Computed values

| crystal | symmetry | case | measured | functional | remark | result |
|---|---|---|---|---|---|---|
| CaTiF6 | Fm-3m | +1% biaxial strain in the (001) plane | unstrained CaTiF6 (R-3m): volume = 16.99 Å³/atom (diffraction) | DFT-HSE06 | - | volume 18.0 Å³ per atom |
| AgMg2AlTe4 | I-42m | V on Mg's site | - | r²SCAN+rVV10 with HSE06 band edges | further charges may be stable | zero phonon line (electron capture at charge +1) 1.68 eV; relaxation energy (electron capture at charge +1) 0.27 eV; mean phonon energy (electron capture at charge +1) 22 meV; lower bound on the Huang Rhys factor (electron capture at charge +1) 12.2; classical barrier to nonradiative capture (electron capture at charge +1) 1.85 eV; emission peak if radiative (electron capture at charge +1) 1.41 eV |
| Mg3Ni5PdSb3 | Imm2 | - | - | DFT-PBEsol | - | volume 14.6 Å³ per atom |
| BaPtAl3 | I4mm | cell parameters taken from BaPtSi3 | - | DFT-r2SCAN | - | lowest optical phonon at the zone centre (negative if imaginary) 85.13 cm⁻¹ |